First-principles data

* Ta₂VMo₃ [P4/mmm]: DFT-r2SCAN phonon-induced electrical resistivity parallel to the basal plane at 300 K 5.810 μΩ cm, phonon-induced electrical resistivity in the c direction at 300 K 7.070 μΩ cm, electron-phonon coupling parameter 0.354, mean free path of electrons at 300 K 12.07 nm
* La5Tl3 [I4/mcm], (101) surface, ending in La over Tl: DFT-r2SCAN mean of the two principal surface stresses (tension positive) 0.3 N/m
* Ta₆Nb [R3̄]: DFT-r2SCAN ΔHf 0.00 eV atom⁻¹
* HfO₂-La₂O₃-ZrO₂ glass (molar ratio 65.4:23.5:11.1): r²SCAN+rVV10 (remark: a learned potential made the glass) 300 K min. thermal conductivity (Cahill-Pohl) 0.82 W/m-K, Cahill-Pohl minimum thermal conductivity at high temperature 0.90 W/m-K, speed of sound (longitudinal) 4.66 km/s, shear-wave velocity VS 2.36 km/s
* sphalerite ZnTe: r²SCAN+rVV10 max. phonon frequency 208 cm⁻¹, highest LO phonon frequency at Γ 208 cm⁻¹, average phonon wavenumber 129 cm⁻¹, Debye temperature from the mean phonon frequency 247 K, largest phonon DOS gap 19 cm⁻¹, zero-point vibrational energy 24.0 meV atom⁻¹; vs expt.: zone-centre LO phonon 26 meV, Debye temperature 225.3 K (from elastic constants, ultrasonic elastic constants at low temperature)
* SnV₂(P₂O₇)₂ [P1]: r²SCAN+U me* (DOS) 12 mₑ, effective density of states in the conduction band at 300 K 1.1e+21 per cm³, spacing of the two lowest conduction bands in the spin channel of the CBM 0.02 eV, energy of the opposite-spin conduction band minimum above the CBM 0.96 eV, mh* 7.7 mₑ, DOS effective mass m*_DOS (holes) 4.2 mₑ
* GaS [P6̄m2], Br incorporated on the S sublattice (Br_S), 2i site at (2/3, 1/3, 0.15): DFT-HSE06 E(1+/0) - E_VBM 1.76 eV, E_CBM - E(1+/0) 0.64 eV, E(0/1-) - E_VBM 1.98 eV, E_CBM - E(0/1-) 0.42 eV
* CsPbInCl₆ [P312]: mBJ calculated VBM–CBM gap 4.83 eV
* YCr2Si2 [I4/mmm]: DFT-r2SCAN Δa/a0 in percent at a ΔV/V0 of 1% 0.37, % change in c per 1% change in cell volume 0.27
* Ca₃La₃(BO₃)₅ [P6₃mc]: r²SCAN shifted to the HSE06 gap direct optical absorption onset E_onset at 1 μm⁻¹ 6.67 eV, calculated optical absorption onset relative to Eg 0.13 eV, direct optical absorption onset E_onset at 10 μm⁻¹ 7.04 eV, direct optical absorption coefficient α at λ = 589 nm 0.00 per μm, maximum theoretical PV efficiency for a 0.5-micrometer-thick absorber (direct absorption only) 0.0 %
* beta-Li2SO4 [P21/c]: DFT-r2SCAN Pugh ratio (K/G) 2.19, compressional wave velocity 5.40 km/s, S-wave velocity VS 2.87 km/s, mean sound velocity vm 3.21 km/s, Debye temperature θD 422 K, κL,min 1.2 W/m-K
* Li₅SbO₄ [C2/m]: DFT-PBEsol ΔHf -1.67 eV atom⁻¹
* Mg2AsN3 [Cmc21]: DFT-r2SCAN (remark: signs depend on the cell's orientation) electronic part of the linear electro-optic coefficient r33 -0.26 pm/V, electronic part of the linear electro-optic coefficient r51 0.49 pm/V, electronic part of the linear electro-optic coefficient r42 0.36 pm/V, electronic part of the linear electro-optic coefficient r13 0.52 pm/V, electronic part of the linear electro-optic coefficient r23 0.38 pm/V
* ordered Sc₀.₈₇₅Ga₀.₁₂₅N [Cmmm], in the unit cell of Sc₇InN₈: DFT-HSE06 calculated VBM–CBM gap 1.38 eV
* AuCdSb [F4̄3m]: DFT-r2SCAN number of electrons in occupied 5p states per Sb atom 3.9, barycentre of the filled part of the Sb 5p band referenced to the Fermi energy -3.49 eV
* ordered In₀.₂Al₀.₈Sb [Imm2]: r²SCAN + spin-orbit coupling S_undoped(600 K) with DOS scattering 465 μV K⁻¹, S_undoped(900 K) with DOS scattering 318 μV K⁻¹